Calculated properties

compound & space group & system & theory & remark & result & experimental value \\
\hline
amorphous BGaO3 on GaN & - & - & r²SCAN & a learned potential made the glass & dielectric film density 3.214 g/cm3; electronic dielectric constant of the gate insulator 2.540 & - \\
Bi2AlCrO6 & R3, No. 146 & calculated at 300 K & r2SCAN+U & - & lattice heat conductivity 4.5 W/(m·K); monoisotopic lattice thermal conductivity 4.5 W/(m·K); κph with boundary scattering for 100 nm grains 2.8 W/(m·K); lattice thermal diffusivity 1.6 mm²/s; isochoric volumetric heat capacity 2.80 MJ/(m³ K); anharmonic phonon linewidth as a percentage of phonon frequency (weighted by heat capacity) 3.6 & - \\
PSe & P21/c & (100) surface, ending in Se over PSe & r2SCAN+rVV10 & - & mean in-plane tensile surface stress 0.1 N/m & - \\
Y4Pd12Al & Im-3m, No. 229 & - & r²SCAN & - & density of electronic states at εF 0.12 per eV per atom & - \\
Cs2Ca3(SO4)4 & P21/c & (100) surface, ending in O over SO2 & r²SCAN & - & E_surf 0.38 J m-2 & - \\
half-Heusler HfNiSn & F-43m & on the r2SCAN structure & RPA & - & binding energy per atom relative to free atoms 5.32 eV atom⁻¹ & - \\
InGa4P3As2 & I-4m2, No. 119 & - & HSE & - & computed widest DOS gap near the Fermi level EF 1.690 eV; computed gap between the highest occupied and lowest unoccupied levels 1.690 eV & - \\
BiSnSe & R3m, No. 160 & - & r2SCAN+rVV10 & - & formation enthalpy -0.23 eV atom⁻¹ & - \\
V12AlSn3 & Fm-3, No. 202 & - & GGA-PBEsol & - & average volume per atom 14.4 Å³ per atom & - \\
VRuPd & Cmc2_1, No. 36 & 99Ru Mössbauer effect & r²SCAN & - & isomeric shift of ruthenium referred to Ru metal 0.00 mm/s; ruthenium nuclear quadrupole coupling e²Qq -0.09 mm/s; principal component of the electric field gradient at the ruthenium site -1.18 ×10²¹ V/m²; quadrupole asymmetry parameter for ruthenium 0.04 & - \\
La2NSe & R3m, No. 160 & - & r²SCAN & - & nearest-neighbour La–N distance 2.58 Å; nearest-neighbour La–Se distance 3.08 Å & - \\
Rh3NiGa2 & P-3m1 & +1.5% shear strain between [0001] and [11-20] & HISS & - & density of states within about 0.2 eV of the Fermi energy 0.161 states/eV per atom; spin polarisation near the Fermi level -17.57 %; largest atomic spin magnetic moment 1.482 μB; strain energy 0.904 meV/atom; σ_shear 1.499 GPa & - \\
Ca4In3Ge & P4/mmm, No. 123 & - & r²SCAN & - & width of the hyperbolic region 0.00 eV; ⟨ε2^inter⟩ (800–2500 nm) 23 & - \\
InSn4Te2 & R-3m, No. 166 & (0001) surface & r²SCAN & - & E_surf 0.03 J m-2 & - \\
KSb & P2_1/c, No. 14 & - & r2SCAN+rVV10 & - & energy above the convex hull 0.0 meV/atom; energy of cohesion 2.43 eV atom⁻¹; density 3.56 g/cm3; E_form (SOC) -0.570 eV atom⁻¹ & density 3.52 g/cm³ (X-ray), formation enthalpy -83 kJ/mol (298 K, thermochemical tables) \\
MgNb4O10 & P1, No. 1 & calculated at 600 K & r²SCAN & - & frequency ω at which the normalized cumulative κL reaches 50% 67 cm-1; frequency ω at which the normalized cumulative κL reaches 90% 210 cm-1 & - \\